Values from experiment

compound	volume of the unit cell (experimental) [Å³]
Dy2Ge2O7 (Er2Ge2O7 type, P41212, 44 atoms per cell, X-ray powder diffraction)	579.5
Ti3AlC2 (P63/mmc, Z = 2, polycrystal)	151.7
CuC2O2N8H4 (P-1, 34 atoms per cell, 173 K, diffraction)	335.2
LiPt7 (Fm-3m, Z = 4, diffraction)	461
EuPdPb (Pnma, 12 atoms per cell, powder, Rietveld refinement)	295.9
C3H7O6N5 (P-1, 42 atoms per cell, 150 K, diffraction)	401.6
Li2PtF6 (P42/mnm, 18 atoms per cell, 150 K, diffraction)	196.7
C2H5O2N (P32, 30 atoms per cell, 173 K, diffraction)	233.9
YbC6 (P63/mmc, 14 atoms per cell, first-stage graphite intercalation compound, X-ray diffraction)	147.8
HgCr2S4 (spinel, Fd-3m, 56 atoms per cell)	1061
Y3Co11B4 (Ce3Co11B4 type, P6/mmm, 18 atoms per cell, 298 K)	216.8
ScPt (Pm-3m, 2 atoms per cell)	34.9
Mo3Al2C (β-Mn type, P4132, Z = 4, polycrystal, powder x-ray diffraction)	323.2
AgH4CSN2Cl (Pbca, 80 atoms per cell, 100 K, diffraction)	998
BaTiOF4 (Pbcm, Z = 4, diffraction)	392.5
Sb2Te3 (Bi2Te3 type, R-3m, hexagonal axes, 15 atoms per cell)	479.3
CdH10C4S2I2N2 (Pbcn, Z = 4, 293 K, diffraction)	1301
MoTe2 (orthorhombic Td, Pmn21, Z = 4, single crystal, 12 K, Pmn2_1 setting, synchrotron single-crystal X-ray diffraction)	303.7
CoS (NiAs type, P63/mmc, Z = 2)	51.14
LaNi2Sn2 (CeAl2Ga2 type, I4/mmm, Z = 2)	202.8
CoC8O2N4H6 (I-42d, Z = 4, 293 K, diffraction)	938
C3H7O2N (Pna21, Z = 4, 293 K, diffraction)	422.9
NaMnF3 (Pnma, Z = 4, diffraction)	255.2
SiO2 (P222, Z = 32, diffraction)	1862
Tb2Ru3Ge5 (Ibam, 40 atoms per cell)	690.2
C4H7ClN5 (P-1, Z = 2, 173 K, diffraction)	323.2
PH3O4 (P212121, Z = 8, 295 K, diffraction)	538.1
CdAs (Pbca, 16 atoms per cell, powder, X-ray diffraction)	375.4
Mg3Nb6O11 (P-3m1, Z = 1, single crystal, single-crystal X-ray diffraction)	236
RbBrO3 (R3m, hexagonal axes, Z = 3, 298 K, X-ray powder diffraction)	271.2
KTaS5 (P21/c, Z = 8, diffraction)	1291
UN2 (Fm-3m, Z = 4, diffraction)	149.7